DFT results

Crystal; Symmetry; System; Functional; Remark; Result; observed
gallium(III) arsenide; -; O atom occupying an As lattice site paired with a missing As atom; DFT (r2SCAN); "the host may rearrange around O_As–v_As(0); O_As–v_As(-2) can rearrange into a lower defect; the host may rearrange around O_As–v_As(-2); O_As–v_As can rearrange into a lower defect"; transition level above valence band (0/-2) 0.93 eV; -
MeCN; P2_1/c, no. 14; under 1.5 GPa; PET-OMAD-S+D3(BJ) (machine-learned potential); without LO-TO splitting; top optical phonon 3023 cm⁻¹; C2H3N (P21/c) at ambient pressure: highest zone-centre phonon 3000 cm⁻¹ (81 K, infrared transmission)